Q: What does r²SCAN give for SmPd3S4 [Pm-3n]?
A: The E_hull is 0.0 meV atom⁻¹, the DOS at E_F is 0.43 per eV per atom, the band-structure Sommerfeld coefficient γ_band is 8.08 mJ/(mol K²) and the theoretical density is 6.58 g cm⁻³.

Task: estimate the r²SCAN result for TlRa2SbO6 [Fm-3m].
Answer: E_hull 0.0 meV atom⁻¹, cohesive energy (E_coh) 4.50 eV per atom, DOS at E_F 0.016 per eV per atom, band-structure Sommerfeld coefficient γ_band 0.4 mJ/(mol K²), theoretical density 9.39 g cm⁻³ and formation enthalpy with spin-orbit coupling -2.022 eV per atom

Task: estimate the r²SCAN result for La5PdSn2 [Pbam].
Answer: E_hull 0.0 meV atom⁻¹, cohesive energy (E_coh) 4.56 eV per atom, DOS at E_F 0.75 per eV per atom, band-structure Sommerfeld coefficient γ_band 14.24 mJ/(mol K²), theoretical density 6.62 g cm⁻³ and formation enthalpy with spin-orbit coupling -0.774 eV per atom

Task: estimate the r²SCAN result for Y6As2TeS3 [C2/m].
Answer: E_hull 40 meV atom⁻¹, cohesive energy (E_coh) 5.46 eV per atom, DOS at E_F 0.32 per eV per atom, band-structure Sommerfeld coefficient γ_band 9.0 mJ/(mol K²), theoretical density 5.31 g cm⁻³ and formation enthalpy with spin-orbit coupling -1.996 eV per atom

Q: What does r²SCAN give for La2Ru2Ga3 [P-1]?
A: The E_hull is 50 meV atom⁻¹, the cohesive energy (E_coh) is 4.71 eV per atom, the DOS at E_F is 0.48 per eV per atom, the band-structure Sommerfeld coefficient γ_band is 7.91 mJ/(mol K²) and the theoretical density is 8.00 g cm⁻³.

Task: estimate the r²SCAN result for Ca5Al2Sn5 [C2/m].
Answer: E_hull 73 meV atom⁻¹, cohesive energy (E_coh) 3.38 eV per atom, DOS at E_F 0.18 per eV per atom, band-structure Sommerfeld coefficient γ_band 5.0 mJ/(mol K²), theoretical density 4.30 g cm⁻³ and formation enthalpy with spin-orbit coupling -0.555 eV per atom

Q: What does r²SCAN give for ordered ZrNiPdIn0.5Al0.5 [P-4m2]?
A: The E_hull is 69 meV atom⁻¹, the cohesive energy (E_coh) is 4.99 eV per atom, the DOS at E_F is 0.69 per eV per atom, the band-structure Sommerfeld coefficient γ_band is 6.48 mJ/(mol K²) and the theoretical density is 8.46 g cm⁻³.

Task: estimate the r²SCAN result for CaMn3P2 [C2/m].
Answer: E_hull 134 meV atom⁻¹, cohesive energy (E_coh) 3.78 eV per atom, DOS at E_F 0.28 per eV per atom, band-structure Sommerfeld coefficient γ_band 4.02 mJ/(mol K²) and theoretical density 4.19 g cm⁻³

Q: What does r²SCAN give for Ti4ZnInO2 [P-6m2]?
A: The E_hull is 133 meV atom⁻¹, the cohesive energy (E_coh) is 4.96 eV per atom, the DOS at E_F is 0.64 per eV per atom, the band-structure Sommerfeld coefficient γ_band is 12.16 mJ/(mol K²) and the theoretical density is 6.18 g cm⁻³.

Q: What does r²SCAN give for Ba2InTiO6 [Fm-3m]?
A: The E_hull is 48 meV atom⁻¹, the cohesive energy (E_coh) is 5.55 eV per atom, the DOS at E_F is 0.58 per eV per atom, the band-structure Sommerfeld coefficient γ_band is 13.6 mJ/(mol K²) and the theoretical density is 6.34 g cm⁻³.

Q: What does r²SCAN give for Sr3Mg3Zn8 [Immm]?
A: The E_hull is 11 meV atom⁻¹, the cohesive energy (E_coh) is 1.79 eV per atom, the DOS at E_F is 0.43 per eV per atom, the band-structure Sommerfeld coefficient γ_band is 14.3 mJ/(mol K²) and the theoretical density is 4.66 g cm⁻³.

Q: What does r²SCAN give for Pt8Ga3Ge [Pm]?
A: The E_hull is 28 meV atom⁻¹, the cohesive energy (E_coh) is 5.34 eV per atom, the DOS at E_F is 0.32 per eV per atom, the band-structure Sommerfeld coefficient γ_band is 8.9 mJ/(mol K²), the theoretical density is 16.97 g cm⁻³ and the formation enthalpy with spin-orbit coupling is -0.476 eV per atom.

Q: What does r²SCAN give for Pd2ZnIn [P4/mmm]?
A: The E_hull is 30 meV atom⁻¹, the cohesive energy (E_coh) is 3.57 eV per atom, the DOS at E_F is 0.38 per eV per atom, the band-structure Sommerfeld coefficient γ_band is 3.60 mJ/(mol K²) and the theoretical density is 10.41 g cm⁻³.

Task: estimate the r²SCAN result for Ni2NbSn [P6_3/mmc].
Answer: E_hull 41 meV atom⁻¹, cohesive energy (E_coh) 4.99 eV per atom, DOS at E_F 0.69 per eV per atom, band-structure Sommerfeld coefficient γ_band 6.48 mJ/(mol K²), theoretical density 9.20 g cm⁻³ and formation enthalpy with spin-orbit coupling -0.244 eV per atom
In the lab, Ni2NbSn (AlCu2Mn type, Fm-3m) shows a density of 9.34 g/cm³ (powder, X-ray density). In the lab, Ni2NbSn (Fm-3m) shows a Sommerfeld coefficient of 4 mJ/(mol K²).

Q: What does r²SCAN give for C15 ThIr2?
A: The E_hull is 7 meV atom⁻¹, the cohesive energy (E_coh) is 7.59 eV per atom, the DOS at E_F is 1.04 per eV per atom, the band-structure Sommerfeld coefficient γ_band is 7.38 mJ/(mol K²), the theoretical density is 18.11 g cm⁻³ and the formation enthalpy with spin-orbit coupling is -0.883 eV per atom.
In experiments on ThIr2 (Fd-3m), the formation enthalpy is -234 kJ/mol (high-temperature direct synthesis calorimetry).

Q: What does r²SCAN give for YNiZn3 [P2_1/m]?
A: The E_hull is 87 meV atom⁻¹, the cohesive energy (E_coh) is 2.96 eV per atom, the DOS at E_F is 0.62 per eV per atom, the band-structure Sommerfeld coefficient γ_band is 7.30 mJ/(mol K²) and the theoretical density is 6.83 g cm⁻³.